LaPtBe (P6_3/mmc, hexagonal)
functional: r²SCAN
density ρ: 9.26 g/cm³
cohesive energy (E_coh): 5.28 eV/atom
density of states at the Fermi level: 0.60 per eV per atom

PtCd4 (Im-3m)
functional: r²SCAN
V/N: 24.1 A^3/atom

HfSiSe4 (I4_1/amd, tetragonal)
functional: PBE
computed minimum direct band gap: 0.798 eV

WMo3Se2Te6, neutral antisite W on the Te sublattice (W_Te) (site 5 of 6) in a sheet, 24-atom cell
functional: rVV10
remark: doubtful
work function φ: 5.01 eV

BP with Be impurities at 10^20.37 cm⁻³, grown at 1100 °C under conditions corresponding to 1 on a scale from anion-poor (0) to anion-rich (1)
functional: VASP (PBEsol)
log₁₀ of the free-hole density n_h in cm⁻³: 20.37
acceptor level measured from the valence-band edge: 0.0710 eV
log10 of the solid solubility limit in atoms/cm³: 18.76
μ − μ_sat: 0.777 eV

Li2SrNb2O7 (I4/mmm, tetragonal)
functional: the RPA on the volume (on PBEsol's orbitals)
RPA equilibrium volume: 11.74 A^3/atom
experiment: volume 11.76 Å³/atom (diffraction)

Ta2Be3Ga (P6_3/mmc, hexagonal)
functional: r²SCAN
V/N: 12.3 A^3/atom

IrNi (P-3m1, trigonal)
functional: LDA
DOS near E_F (about ±0.2 eV): 1.566 states/eV per atom
mean carrier speed at the Fermi energy: 2.739 10⁵ m/s
spin polarisation of the electronic states near the Fermi level: -3.46 %
maximum site-projected spin moment: 0.045 Bohr magnetons

TlMnF4 (C2/c, monoclinic)
functional: r2SCAN+rVV10
G-modulus: 19 GPa
Young's modulus of elasticity: 50 GPa

Cs4UO5 (I4/m)
functional: PBEsol
V/N: 25.5 A^3/atom

rutile MnF2 (P4_2/mnm, tetragonal)
functional: r2SCAN+U+rVV10
density ρ: 3.94 g/cm³
experiment: density 3.98 g/cm³ (given as specific gravity)

Rb2Pb(CO3)2 (R-3m)
functional: r²SCAN
density ρ: 4.67 g/cm³
energy above the convex hull of competing phases: 8 meV/atom
cohesive energy (E_coh): 5.02 eV/atom

AlB2-type NbB2, at 6 GPa
functional: rev-vdW-DF2
V/N: 9.1 A^3/atom

LiSbS2 (Pnma, orthorhombic)
functional: r²SCAN
density ρ: 3.57 g/cm³
energy above the convex hull of competing phases: -14 meV/atom
cohesive energy (E_coh): 3.30 eV/atom

sulvanite-type Cu3NbS4
functional: PBE
static dielectric constant: 6.6

Cs2Na3(CN2)2(N3) (Fmm2, orthorhombic)
functional: r²SCAN
density ρ: 3.30 g/cm³
cohesive energy (E_coh): 4.22 eV/atom

CaAl2Si2-type BaMg2As2 (P-3m1, trigonal)
functional: r²SCAN
formation energy per atom: -1.15 eV/atom

SnF2 (Fm-3m)
functional: r²SCAN
total magnetic moment per atom: 0.00 μB per atom

SrSi (Cmcm, orthorhombic), on the lattice of BaSi
functional: optB88-vdW
remark: doubtful
mean carrier speed at the Fermi energy: 3.918 10⁵ m/s

NiFeF6 (P21/c)
functional: r2SCAN+U
V/N: 11.9 A^3/atom

AgCu2Sn (P-6m2, hexagonal)
functional: rev-vdW-DF2
formation energy per atom: 0.21 eV/atom

CsZnAuCl4 (C2, monoclinic)
functional: the Bethe-Salpeter equation (on r2SCAN's bands)
Bethe-Salpeter binding energy E_b of the first singlet exciton: 1.802 eV
E(first bright exciton) − E(S_1): 983 meV
energy of the first non-dark singlet exciton relative to the lowest singlet: 0.000 meV
total oscillator strength per unit volume of the lowest-energy bright exciton: 1.03 per nm³
first bright exciton's oscillator strength in its most strongly absorbed polarisation: 3.1 per nm³
energy of the lowest singlet exciton relative to the lowest triplet: 938.1 meV

Zn2(TeO3)Cl2 (Pccn, orthorhombic)
functional: r²SCAN
high-frequency relative permittivity: 3.35

WO3 (Fd-3m, cubic)
functional: r2SCAN+rVV10
total magnetic moment per atom: 0.00 μB per atom

rock-salt TlBr (Fm-3m, cubic)
functional: HSE06
computed smallest direct gap: 2.71 eV
experiment: TlBr (Pm-3m): smallest direct gap 3.02 eV

YNi4Be (P-6m2, hexagonal)
functional: r2SCAN+rVV10
density ρ: 7.26 g/cm³
cohesive energy (E_coh): 4.97 eV/atom
density of states at the Fermi level: 0.801 per eV per atom

rock-salt ScP (Fm-3m)
functional: PBE
V/N: 18.8 A^3/atom
experiment: volume 18.74 Å³/atom (diffraction)

Sr4NiHg (F-43m, cubic), wavelength: 633, thickness: 10
functional: r²SCAN
lowest plasma energy ħω_p over all polarisations: 1.74 eV
principal plasma energy ratio ħω_p,mid/ħω_p,max: 1
reflectance R at λ = 633 nm: 62 %
−ε_1/ε_2 at 633 nm: 0.55
color coordinate L*: 84
colour coordinate a*: -4

NaRh4As3 (P4/mmm, tetragonal)
functional: r²SCAN
density ρ: 8.19 g/cm³
energy above the convex hull of competing phases: 3 meV/atom
cohesive energy (E_coh): 4.51 eV/atom
density of states at the Fermi level: 0.24 per eV per atom

CoAsS (P2_13, cubic)
functional: PET-OMAD-S (machine-learned potential)
V/N: 13.9 A^3/atom
experiment: CoAsS (Pca21): volume 14.49 Å³/atom (diffraction)

RbBr (Pm-3m)
functional: LDA
static dielectric constant: 6.8
experiment: RbBr (Fm-3m): static permittivity 4.51 (4.2 K)

xenotime YPO4 (I4_1/amd, tetragonal)
functional: PBE
formation energy per atom: -3.02 eV/atom